Measured properties

| composition | cell volume V [Å³], lab-measured |
|---|---|
| NiI2 (R-3m, hexagonal axes, 9 atoms per cell) | 264.9 |
| Fe12As5 (R3, hexagonal axes, 51 atoms per cell, diffraction) | 650 |
| Mo3B2 (tetragonal, P4/mbm, 10 atoms per cell) | 111.6 |
| Tl2Ba2CuO6 (I4/mmm, Z = 2) | 347.3 |
| CdIn4I6 (P4/mnc, 22 atoms per cell, diffraction) | 800.6 |
| WCl6 (α, R-3, hexagonal axes, 21 atoms per cell) | 535.4 |
| Ca2MnO4 (tetragonal, I4/mmm, Z = 2) | 162.2 |
| PNF2 (Pnma, Z = 12, 193 K, diffraction) | 727.2 |
| CaCO3 (P212121, Z = 4, diffraction) | 242.3 |
| Cs3Ga2F9 (Cs3Fe2F9 type, P63/mmc, Z = 2) | 510.5 |
| MgTa2O6 (P42/mnm, 18 atoms per cell, 300 K, powder X-ray diffraction) | 204.5 |
| Nb (bcc, Im-3m, 2 atoms per cell) | 35.81 |